## FO2Pa (P3m1, no. 156)
r²SCAN results
average volume per atom: 14 Å³/atom

## GeSe (P6_3mc, no. 186)
HSEsol results
average volume per atom: 32 Å³/atom
measured: GeSe (Pnma): volume = 22.57 Å³/atom (diffraction)

## LaYV2O8 (I-4m2)
GGA-PBEsol results
average volume per atom: 14 Å³/atom

## CoIn3 (Pnma, no. 62)
r²SCAN results
average volume per atom: 20 Å³/atom
measured: CoIn3 (P42/mnm): volume = 20.68 Å³/atom (diffraction)

## Cs2F12In3Li (R-3m, no. 166)
r²SCAN results
average volume per atom: 18 Å³/atom

## Ge2Nb2ScY (P4mm, no. 99)
r²SCAN results
average volume per atom: 20 Å³/atom

## Al7C2Ti3 (P-3m1, no. 164)
r²SCAN results
average volume per atom: 15 Å³/atom

## palmierite-type Ba3Nb2O8, (0001) in-plane biaxial strain of +0.5%
r²SCAN results
average volume per atom: 18 Å³/atom
measured: unstrained Ba3Nb2O8 (R-3m): volume = 17.29 Å³/atom (diffraction)